MoN2 (P63/mmc) was studied in r²SCAN, where its V/N equals 9.4 A^3/atom.
Within vdW-DF3-opt2, orthorhombic CsPbBr3 (Pnma) ([001] axis strained uniaxially by +0.8%) is found to have a strain energy of 0.149 meV per atom and a uniaxial stress (+ tensile, − compressive) of 0.166 GPa.
the Ni/β-Ga2O3(100) contact was studied in r²SCAN, where its interfacial energy σ equals 2.16 J m⁻².
corundum-structured In2O3(0001) covered by CuPd(110) was studied in r²SCAN+rVV10, where its interfacial separation equals 1.85 angstrom.
Within GGA-PBEsol, BaTa2O6 (P4/mmm) is found to have a lowest q = 0 optical phonon frequency ν_opt (minus sign if imaginary) of 62.33 cm-1, an average high-frequency dielectric constant of 5.427, an orientation-averaged phonon thermal conductivity at 300 K of 8.928 W/m-K, a κL (⊥ c, 300 K) of 10.94 W/m-K, a Tr(κL)/3 at 300 K with zero isotopic mass variance of 8.941 W/m-K and a long-wavelength index of refraction (isotropic average) of 2.329.
Mg4IrPd2 (R-3m) was studied in r²SCAN, where its principal component of the electric field gradient at the palladium site equals 5.07 ×10²¹ V/m², its (Vxx − Vyy)/Vzz at the Pd site equals 0.00, its abs(CQ) for Pd equals 81.0 MHz and its highest-frequency Pd NQR line equals 24.3 MHz.
a SnSe2/HfNBr van der Waals heterostructure was studied in HSE06 with r²SCAN's spin-orbit shift, where its calculated bandgap of HfNBr equals 2.97 eV and its calculated bandgap of SnSe2 equals 1.45 eV.
TlCuMnSe2 (I-4m2) was studied in r²SCAN, where its principal component of the electric field gradient at the thallium site equals 0.41 ×10²¹ V/m², its (Vxx − Vyy)/Vzz at the Tl site equals 0.46, its principal component of the electric field gradient at the copper site equals -0.50 ×10²¹ V/m², its (Vxx − Vyy)/Vzz at the Cu site equals 0.02, its abs(CQ) for Cu equals 2.68 MHz and its highest-frequency Cu NQR line equals 1.34 MHz.
Within HSE, ordered YSc0.5In0.5N2 (P4mm) ((001) biaxial strain, ε = -1%) is found to have a calculated Eg of 1.44 eV.
Cs2PtI6 (Fm-3m) ((111) biaxial strain, ε∥ = +1.5%, ε⊥ = 0) was studied in GGA-PBEsol, where its strain energy equals 1.330 meV per atom and its average in-plane stress (tensile positive) equals 0.350 GPa.
A defect pair of a Ge-for-Ga substitution and a H interstitial defect in wurtzite GaN was studied in HSE, where its metastable (1+/2+) charge transition level above the VBM equals 2.94 eV, its metastable (1+/2+) charge transition level below the CBM equals 0.25 eV, its metastable (0/1+) charge transition level above the VBM equals 1.57 eV and its metastable (0/1+) charge transition level below the CBM equals 1.63 eV.
Within r²SCAN, Sc6Sn2ON (Fm-3m) is found to have a 400–700 nm absorption cross section per volume of a sphere in water in the small-particle limit of 18 μm²/μm³ and a 700–1350 nm absorption cross section per volume of a sphere in water in the small-particle limit of 6.8 μm²/μm³.
ordered In0.2Ga0.2Al0.6Sb (R3m) (21% unlike-species pairs, R3m ordering) was studied in GGA-PBEsol, where its V/N equals 30.2 A^3/atom.
Within r²SCAN, USi3 (Pm-3m) is found to have an electronic density of states N(EF) with SO coupling of 0.72 per eV per atom.
Within r²SCAN, a film of a-Si0.8In0.2O1.9 on GaN (remark: a learned potential made the glass) is found to have a gate dielectric density of 2.867 g/cm3 and an insulator ε∞ of 2.352.
C6H14Cl2Na2O9S2 (C2/c) was studied in r²SCAN+rVV10, where its number of 3p electrons per sulfur atom in filled states equals 1.5, its VBM-referenced center of mass of the occupied S 3p partial DOS equals -5.97 eV, its number of 3p electrons per chlorine atom in filled states equals 5.2 and its VBM-referenced center of mass of the occupied Cl 3p partial DOS equals -1.81 eV.
CuSO4 (Pnma) was studied in r²SCAN (remark: without LO-TO splitting), where its top zone-centre optical mode equals 1194 cm-1. Experiment gives it a highest zone-centre phonon of 1195 cm⁻¹ (powder, Raman).
Within r²SCAN, KGa (Pnma) is found to have a bulk modulus B of 16 GPa.
Within r²SCAN, Cs4B9S9 (P-1) is found to have a me* at 7° from the (010) plane normal of 1.1 m_0, an electron effective mass along a direction 9° from [101] of 2.1 m_0 and an electron effective mass along a direction 11° from [10−1] of 6.2 m_0.
Within r²SCAN, K2SrGeO4 (I-4) is found to have a V/N of 18.5 A^3/atom.
ZrNi2Si2 (I4/mmm) was studied in r²SCAN, where its abs(CQ) for Ni equals 1.72 MHz, its highest-frequency Ni NQR line equals 0.860 MHz, its principal component of the electric field gradient at the silicon site equals 1.18 ×10²¹ V/m² and its (Vxx − Vyy)/Vzz at the Si site equals 0.00.
cubic ZrO2(110) (distorted by relaxation)/cubic Al(110), which rearranged was studied in r²SCAN+rVV10 (remark: this method missed its lab check), where its normal component of the film's electronic dielectric tensor equals 5.02.
TaVGaC (P-3m1) was studied in r²SCAN, where its average interband dielectric loss factor ε″ over the 800–2500 nm band equals 27.
TaGe (P213) was studied in GGA-PBEsol, where its mass per unit volume equals 12.82 g/cm3, its formation energy ΔEcp relative to the most competing phases equals 12 meV per atom and its electronic density of states at the Fermi level N(EF) equals 0.33 per eV per atom.